First-principles data

- kagome-staircase V₂Ni₃O₈: B3LYP spin moment per Ni atom 1.68 μ_B; vs measured: ordered moment 2.4 μB (single crystal, for Ni, 0.1 K, single-crystal neutron diffraction)